Laboratory data

In3Ru (P42/mnm, Z = 4, powder X-ray diffraction) was studied experimentally, and its cell volume equals 354.1 Å³.
As measured, Sr2LiInB4O10 (P21/c, 72 atoms per cell, diffraction) is found to have a cell volume of 813.3 Å³.
As measured, Y(MnSi)2 (I4/mmm, Z = 2, 80 K, neutron powder diffraction) is found to have a cell volume of 162.9 Å³.
CoGa (CsCl (B2) type, Pm-3m, 2 atoms per cell) was studied experimentally, and its cell volume equals 23.64 Å³.
As measured, BaTiO3 (Pm-3m, Z = 1, 298 K, diffraction) is found to have a cell volume of 65.71 Å³.
As measured, Pd16S7 (I-43m, 46 atoms per cell, diffraction) is found to have a cell volume of 712.1 Å³.
As measured, Eu2Ir2O7 (Fd-3m, Z = 8, 295 K, powder XRD) is found to have a cell volume of 1097 Å³.
As measured, CaPdF6 (LiSbF6 type, R-3, hexagonal axes, Z = 3) is found to have a cell volume of 340.3 Å³.
SrS (Fm-3m, Z = 4, 298 K) was studied experimentally, and its cell volume equals 218.2 Å³.
As measured, BaS (rock-salt, Fm-3m, Z = 4) is found to have a cell volume of 260.5 Å³.
As measured, MnCuSb (F-43m, 12 atoms per cell, X-ray powder diffraction) is found to have a cell volume of 226.4 Å³.
As measured, Sb2MgO4 (tetragonal, P42/mbc, Z = 4) is found to have a cell volume of 423.8 Å³.
As measured, Tb2Ti2O7 (pyrochlore, Fd-3m, 88 atoms per cell, 4 to 25 K, low-temperature plateau, crushed single crystal, synchrotron powder diffraction) is found to have a cell volume of 1042 Å³.
As measured, LaOCl (P4/nmm, Z = 2) is found to have a cell volume of 116.8 Å³.
HgPd (P4/mmm, Z = 1, diffraction) was studied experimentally, and its cell volume equals 33.9 Å³.
C3H10O5N2 (Pna21, 80 atoms per cell, 295 K, diffraction) was studied experimentally, and its cell volume equals 663.5 Å³.